{"compound": "Fr4VS4", "space_group": "P42/nmc", "method": "r²SCAN+rVV10", "magnetisation [T]": 0.035}
{"compound": "monoclinic Cl8CsFe2Ni", "space_group": "C2/m", "method": "r²SCAN+U+rVV10", "magnetisation [T]": 0.25, "spin polarisation at Fermi level [%]": -100}
{"compound": "CsCr(CO3)2", "space_group": "R-3", "method": "r²SCAN+U", "magnetisation [T]": 0.25}
{"compound": "hexagonal Ga3Pt2Ti3", "space_group": "P-62m", "method": "r2SCAN", "magnetisation [T]": 0.031, "spin polarisation at Fermi level [%]": 2}
{"compound": "perovskite-type BLuRh3", "method": "r2SCAN", "magnetisation [T]": 0.072, "spin polarisation at Fermi level [%]": 7}
{"compound": "VNiRhGa", "space_group": "F-43m", "method": "r2SCAN", "magnetisation [T]": 0.53, "spin polarisation at Fermi level [%]": 24}
{"compound": "HfMnFe", "space_group": "Imma", "method": "r2SCAN", "magnetisation [T]": 0.89, "spin polarisation at Fermi level [%]": 33}
{"compound": "hexagonal GdH2I4U", "space_group": "P-6m2", "method": "r²SCAN+rVV10", "magnetisation [T]": 0.16}
{"compound": "monoclinic Cl6CsLi2U", "space_group": "C2/c", "method": "r²SCAN+U", "magnetisation [T]": 0.11}
{"compound": "tetragonal LaMnOSb", "space_group": "P4/nmm", "method": "r2SCAN", "magnetisation [T]": 0.00}
{"compound": "trigonal AcO6PuRh", "space_group": "P312", "method": "r²SCAN+U", "magnetisation [T]": 0.17}
{"compound": "tetragonal OPRhU", "space_group": "P4/nmm", "method": "r2SCAN", "magnetisation [T]": 0.43, "spin polarisation at Fermi level [%]": 27}
{"compound": "VFe4", "space_group": "P42/m", "method": "r2SCAN", "magnetisation [T]": 1.49, "spin polarisation at Fermi level [%]": -3}
{"compound": "monoclinic CaCs3O8V2", "space_group": "C2/m", "method": "r2SCAN", "magnetisation [T]": 0.043, "spin polarisation at Fermi level [%]": -100}
{"compound": "tetragonal CrNi12Pt3", "space_group": "P4/mmm", "method": "r2SCAN", "magnetisation [T]": 0.58, "spin polarisation at Fermi level [%]": -57}
{"compound": "monoclinic ClKSe2U", "space_group": "P21/m", "method": "r²SCAN+rVV10", "magnetisation [T]": 0.15, "spin polarisation at Fermi level [%]": 100}
{"compound": "rhombohedral Cs2F12Mo3Rb", "space_group": "R-3m", "method": "r²SCAN+U", "magnetisation [T]": 0.10}
{"compound": "orthorhombic In2ScY2", "space_group": "Immm", "method": "r2SCAN", "magnetisation [T]": 0.10, "spin polarisation at Fermi level [%]": 53}
{"compound": "monoclinic CrNa3Pu2Se6", "space_group": "C2/m", "method": "r2SCAN", "magnetisation [T]": 0.50}
{"compound": "cubic CoMoTi2", "space_group": "Fm-3m", "method": "r2SCAN", "magnetisation [T]": 0.035, "spin polarisation at Fermi level [%]": -38}
{"compound": "orthorhombic C2K3O6", "space_group": "Pnnm", "method": "r2SCAN", "magnetisation [T]": 0.063, "spin polarisation at Fermi level [%]": -100}
{"compound": "monoclinic Cl6CuU", "space_group": "C2/m", "method": "r²SCAN+U+rVV10", "magnetisation [T]": 0.058}
{"compound": "orthorhombic ordered YIn0.25Ga0.75", "space_group": "Pmm2", "method": "r2SCAN", "magnetisation [T]": 0.057, "spin polarisation at Fermi level [%]": 39}
{"compound": "trigonal MgMn6Nb4O18", "space_group": "P3", "method": "r²SCAN+U", "magnetisation [T]": 0.068}
{"compound": "LaCoGe3", "space_group": "Cmmm", "method": "r2SCAN", "magnetisation [T]": 0.074, "spin polarisation at Fermi level [%]": -12}
{"compound": "cubic Li2Mn3NiO8", "space_group": "P4332", "measured": "saturation moment per atom 0.4571 μB (cation-ordered cubic spinel, powder, 2 K, VSM magnetization isotherm)", "method": "r²SCAN+U", "magnetisation [T]": 0.60}
{"compound": "orthorhombic F11Np2Sr", "space_group": "Ibam", "method": "r²SCAN+U", "magnetisation [T]": 0.23, "spin polarisation at Fermi level [%]": 100}
{"compound": "rhombohedral Cl2HPu", "space_group": "R3m", "method": "r²SCAN+rVV10", "magnetisation [T]": 0.70}
{"compound": "tetragonal Cr2V3", "space_group": "I4/mmm", "method": "r2SCAN", "magnetisation [T]": 0.17, "spin polarisation at Fermi level [%]": -46}
{"compound": "tetragonal ordered Hf0.5Ti0.5Mn", "space_group": "P4/mmm", "method": "r2SCAN", "magnetisation [T]": 0.64, "spin polarisation at Fermi level [%]": -56}
{"compound": "NiRhF6", "space_group": "Fm-3m", "method": "r²SCAN+U", "magnetisation [T]": 0.30}
{"compound": "monoclinic BaCs2Se4U", "space_group": "P2/m", "method": "r²SCAN+rVV10", "magnetisation [T]": 0.080}